Computed values

According to DFT-r2SCAN, MnFeBe4 (#216) has a volume of 8.7 Å³/atom.
According to TPSS, SiSn (#187) (-1.6% equibiaxial strain in (0001)) has a volume of 26.9 Å³/atom.
According to DFT-PBE, GaN (uniaxial strain ∥ [0001]: -1%) has a volume of 11.7 Å³/atom. In experiments on unstrained GaN (P63mc), the volume is 11.52 Å³/atom (diffraction).
At the r2SCAN+U level, CuMn2F6 (#1) shows a volume of 12.7 Å³/atom.
According to PET-OMat-S (machine-learned potential), AlB2-type MgB2 (P6/mmm) (-2.4% biaxial strain in the (11-20) plane) has a volume of 9.2 Å³/atom. When unstrained MgB2 (P6/mmm) is measured, the volume is 9.68 Å³/atom (diffraction).
At the r2SCAN+rVV10 level, AcTeI (#129) shows a volume of 36.8 Å³/atom.
At the DFT-r2SCAN level, SrSi2 (#191) shows a volume of 22.8 Å³/atom. When SrSi2 (P4332) is measured, the volume is 23.04 Å³/atom (diffraction).
At the DFT-r2SCAN level, Na2SrHgAs2 (#26) shows a volume of 25.1 Å³/atom.
At the DFT-r2SCAN level, Fe2InO4 (#12) shows a volume of 11.8 Å³/atom.
At the DFT-r2SCAN level, Sr3Co(CN)3 (#176) shows a volume of 17.6 Å³/atom.
According to DFT-PBE, TbRu3B2 (#191) has a volume of 13.3 Å³/atom. When it is measured, the volume is 13.12 Å³/atom (diffraction).
According to PET-OMat-S (machine-learned potential), ScGaN2 (#156) has a volume of 13.2 Å³/atom.